Within r2SCAN meta-GGA, A15 V₃Au in Pm-3n ((001) plane strained biaxially by +2.4%) is found to have an average volume per atom of 14.6 Å³/atom. Experimentally, unstrained V3Au (Pm-3m) has a volume of 15.57 Å³/atom (diffraction).
Within r2SCAN meta-GGA, a random substitutional alloy of Cu₂CdSiSeS₃ in Pmn2₁ is found to have an average volume per atom of 19.9 Å³/atom.